Simulation summary

According to GGA-PBEsol, NiCuIn (Amm2) has a V/N of 16 Å^3/atom.

According to HSE, Sc₂Mo₃O₁₂ (scandium molybdenum oxide) (Pbcn) has an electronic contribution to the dielectric constant of 3.00, an optical index n of 1.73, an optical anisotropy Δn of 0.030, a below-gap reflectance of 0.072 and an electronic dipole polarizability of 29.5 Å³ per formula unit.

According to r²SCAN, eta-W₄Ni₂C has a total magnetic moment per atom of 0.0 μB per atom.

At the r2SCAN+rVV10 level, Cu replacing Cd (CuCd) in Pb₃CdSSe₃ (P1) (1/4 substitution) (remark: doubtful: it includes the strain energy of another functional's geometry) shows a substitution energy of 1.8 eV.

According to r2SCAN+SOC, holes in MgGa₂TiO₆ (magnesium gallium titanium oxide) (R3) has a S (600 K, doping 1e+18 cm⁻³) of 853 uV/K, a S (600 K, doping 1e+19 cm⁻³) of 655 uV/K, a S (600 K, doping 1e+20 cm⁻³) of 457 uV/K and a S (600 K, doping 1e+21 cm⁻³) of 265 uV/K.

According to r2SCAN+rVV10, GaSbTe₃ (P2₁/m) has a density of states effective mass of holes of 1.6 m₀, an effective density of states in the valence band at 300 K of 5e+19 per cm³ and a splitting of the top two valence bands of 0.11 eV.

According to r²SCAN, PdSn4 (Ccce) (on the lattice of AuSn4) has a wavenumber of the lowest-lying optical phonon at the Brillouin zone centre (negative if imaginary) of 39.58 1/cm.

Measurements on SiP (Cmc21) at ambient pressure find a volume of 20.64 Å³/atom (293 K, diffraction). According to rev-vdW-DF2, SiP (R3m) (pressurized to 4 GPa) has a V/N of 19 Å^3/atom.

At the r²SCAN level, AgAsO4 (C2/c) (at 600 K) shows a lattice thermal conductivity along the a axis of 5.9 W/(m·K), a κ_lat (b axis) of 2.0 W/(m·K) and a lattice thermal conductivity along the c axis of 4.8 W/(m·K).

At the r2SCAN+U level, Ba2TaWO6 (Fm-3m) shows an incompressibility of 173 GPa.

At the r2SCAN+rVV10 level, KAcTe₂ (potassium actinium telluride) (P6₃/mmc) shows an incompressibility of 26 GPa.

According to r²SCAN, LiAlSe₂ (lithium aluminum selenide) (Pna2₁) (at T = 600 K) has a κL along a in a single 100 nm grain of 2.5 W/(m·K), a b-axis lattice thermal conductivity of a single 100 nm grain of 2.2 W/(m·K) and a c-axis lattice thermal conductivity of a single 100 nm grain of 2.6 W/(m·K).